## AgMnOTe (P4/nmm)
DFT (r2SCAN) results
bulk modulus B$_{0}$: 68 GPa

## Ir3Ge7-type molybdenum antimonide
DFT (r2SCAN) results
remark: metallic, and in good metals electrons carry most of the heat
electronic thermal conductivity κ$_{e}$ at 300 K estimated using the Wiedemann-Franz law: 2.9 W m⁻¹ K⁻¹
ratio of bulk to shear moduli (K/G): 2.06
longitudinal sound velocity: 4.74 km/s
transverse acoustic velocity: 2.58 km/s
Debye sound velocity v$_{D}$: 2.88 km/s
Debye temperature T$_{D}$: 304 K
minimum lattice contribution to the thermal conductivity: 0.70 W m⁻¹ K⁻¹
experiment: Debye temperature = 283 K (polycrystal, calorimetric, relaxation calorimetry)

## triclinic BiTeOF$_{7}$ (P$\bar{1}$)
r2SCAN+rVV10 results
electron self-trapping energy: 1.50 eV
energy of the self-trapped electron level below the conduction band edge: 3.15 eV
electron self-trapping energy at a metal or metalloid site: 1.50 eV

## rhombohedral Sr$_{4}$PdSe$_{3}$ (R$\bar{3}$m)
r2SCAN+rVV10 results
calculated band gap: 1.2 eV

## monoclinic ordered Na$_{0.4}$K$_{0.6}$Br (C2/m), in the unit cell of Na$_{2}$Tl$_{3}$Br$_{5}$
DFT (r2SCAN) results
remark: without LO-TO splitting
top zone-centre optical mode: 150 1/cm

## CsSbClF3 (I-42m), electrons
r2SCAN with spin–orbit coupling results
largest ratio of power factor to scattering time at 300 K: 14 ×10¹⁰ W/(m K² s)
largest ratio of power factor to scattering time at 600 K: 22 ×10¹⁰ W/(m K² s)
largest ratio of power factor to scattering time at 900 K: 28 ×10¹⁰ W/(m K² s)

## ordered Hf$_{0.5}$Zr$_{0.5}$O$_{2}$ (Pc), $\mathrm{Va_{Zr}}$, ordered arrangement of the alloy atoms
DFT (r2SCAN) results
remark: the host may rearrange around v_Zr(-1); v_Zr can rearrange into a lower defect
(−1/−2) charge transition level above the VBM: 1.07 eV

## C13H13Br3O3 (P-1)
r2SCAN+rVV10 results
average net Bader charge per C atom: 0.23 e
average net Bader charge per H atom: 0.06 e
average net Bader charge per O atom: -1.14 e
average net Bader charge per Br atom: -0.10 e